Computed values

Mn₄OS₃ in R3m was studied in PBE, where its formation energy from the elements equals -0.77 eV/atom.
Within r2SCAN+rVV10, CaKPO₄ in P3m1 is found to have a formation energy from the elements of -2.87 eV/atom.
KSrSb in F-43m was studied in r2SCAN, where its formation energy from the elements equals -0.92 eV/atom.
In the lab, SnO2 (cassiterite, P42/mnm) shows a formation enthalpy of -581 kJ/mol (298 K). Within PBEsol, anatase-type stannic oxide is found to have a formation energy from the elements of -1.68 eV/atom.
LiCuMgS2 in P3m1 was studied in PBEsol, where its formation energy from the elements equals -1.03 eV/atom.
In the lab, TlTe (I4/mcm) shows a formation enthalpy of -45 kJ/mol (at 298 K, by electromotive force measurements). Within r2SCAN+rVV10, thallium monotelluride in R3̄m is found to have a formation energy from the elements of -0.11 eV/atom.
CuLa₂KTe₆ in C2/c was studied in r2SCAN+rVV10, where its formation energy from the elements equals -1.19 eV/atom.
Within r2SCAN+D4, HgTaVO6 in Cm is found to have a formation energy from the elements of -2.28 eV/atom.
VCl4 in P2/c was studied in r2SCAN+rVV10, where its formation energy from the elements equals -1.46 eV/atom.
Within r2SCAN, HfSr₂O₄ in Cmce is found to have a formation energy from the elements of -3.44 eV/atom.
Within r2SCAN, La3ZnBr3 in Pm-3m is found to have a formation energy from the elements of -1.49 eV/atom.
Mn₄MgSe₅ in I4̄ was studied in r2SCAN+rVV10, where its formation energy from the elements equals -1.01 eV/atom.